Computed values

AgNi<sub>4</sub>Ca<sub>2</sub>Sb<sub>3</sub> (P-4m2, tetragonal) by PBEsol -> cell volume per atom 18.6 Å3/atom
Mo<sub>3</sub>Ta<sub>2</sub>N<sub>5</sub> (P-6m2, hexagonal) by optPBE-vdW -> cell volume per atom 10.6 Å3/atom
CaPTe<sub>3</sub> (P2<sub>1</sub>/c, monoclinic) by r2SCAN+rVV10 -> cell volume per atom 30.7 Å3/atom
Sn3Cd4SeTe6 (C2/m) by PET-OMat-S (machine-learned potential) -> cell volume per atom 29.8 Å3/atom
FeLaO<sub>3</sub> (Imma, orthorhombic) by HISS (remark: doubtful) -> cell volume per atom 12.1 Å3/atom; vs experimental value: FeLaO3 (Pnma): volume 12.14 Å³/atom (275 K, diffraction)
HgZnBa<sub>2</sub>O<sub>4</sub> (P2/m, monoclinic), SL with (m, n) = (1, 1) by rSCAN -> cell volume per atom 23.3 Å3/atom
LiPaNpO6 (P-31c) by r2SCAN -> cell volume per atom 13.1 Å3/atom
PtNb2S6 (C2/m), at 2 GPa by r2SCAN+rVV10 -> cell volume per atom 18.6 Å3/atom
GaZn<sub>3</sub>NdBaO<sub>7</sub> (P6<sub>3</sub>mc, hexagonal) by r2SCAN -> cell volume per atom 14.4 Å3/atom
MoS<sub>2</sub> (C2/m, monoclinic) by r2SCAN+rVV10 -> cell volume per atom 18.1 Å3/atom; vs experimental value: MoS2 (R3m): volume 17.61 Å³/atom (diffraction)
AlGaP<sub>2</sub> (C2/m, monoclinic), at 1 GPa by PBEsol -> cell volume per atom 20.3 Å3/atom
PNO (I212121) by BEEF-vdW -> cell volume per atom 12.7 Å3/atom
C9H21P (P-1) by r2SCAN+rVV10 -> cell volume per atom 8.0 Å3/atom
In<sub>15</sub>Ba<sub>24</sub>AsP<sub>32</sub> (P1, triclinic) by HSEsol -> cell volume per atom 29.2 Å3/atom
CsTlFe2I8 (P-3, #147) by r2SCAN+U+rVV10 -> cell volume per atom 43.6 Å3/atom
Al<sub>2</sub>Cu<sub>2</sub>Ti (I4/mmm, tetragonal) by r2SCAN+rVV10 -> cell volume per atom 13.9 Å3/atom
SnGaFeZr<sub>6</sub> (P-6, hexagonal), (0001) plane strained biaxially by -2% by mBEEF -> cell volume per atom 19.9 Å3/atom
Hg<sub>8</sub>Sr<sub>8</sub>SeS<sub>15</sub> (P1, triclinic) by r2SCAN -> cell volume per atom 30.6 Å3/atom
double perovskite OsCuSr<sub>2</sub>O<sub>6</sub> by r2SCAN -> cell volume per atom 12.3 Å3/atom
ZnCd<sub>3</sub>Se<sub>2</sub>Te<sub>2</sub> (Amm2, orthorhombic) by PBEsol -> cell volume per atom 29.5 Å3/atom
Fe5RhIr2 (I4/mmm) by r2SCAN -> cell volume per atom 13.2 Å3/atom
WNiPd (Cmcm) by r2SCAN -> cell volume per atom 13.5 Å3/atom
SnZn<sub>2</sub>Pt<sub>5</sub> (Pbam, orthorhombic) by r2SCAN -> cell volume per atom 15.4 Å3/atom
GaZnAu<sub>6</sub> (Pmmm, orthorhombic) by PBEsol -> cell volume per atom 16.4 Å3/atom
In<sub>2</sub>Ca<sub>3</sub>O<sub>6</sub> (I4/mmm, tetragonal), at 6 GPa by r2SCAN -> cell volume per atom 13.8 Å3/atom
double perovskite CoFeLa<sub>2</sub>O<sub>6</sub> (R-3, rhombohedral) by PET-OMat-S+D3(BJ) (machine-learned potential) -> cell volume per atom 11.5 Å3/atom
NbWZr2S8 (P3m1) by r2SCAN+D3(BJ)-ATM -> cell volume per atom 20.7 Å3/atom
ErNaSe<sub>2</sub> (R-3m, rhombohedral) by r2SCAN -> cell volume per atom 25.2 Å3/atom
C7H7IN2O (C2/c) by r2SCAN+rVV10 -> cell volume per atom 10.8 Å3/atom
Ag<sub>4</sub>PdYb (F-43m, cubic) by HSE06 -> cell volume per atom 19.8 Å3/atom
SnCdPAs (I2<sub>1</sub>2<sub>1</sub>2<sub>1</sub>, orthorhombic) by r2SCAN -> cell volume per atom 26.9 Å3/atom
FeBeN<sub>2</sub> (I-42d, tetragonal) by r2SCAN -> cell volume per atom 8.9 Å3/atom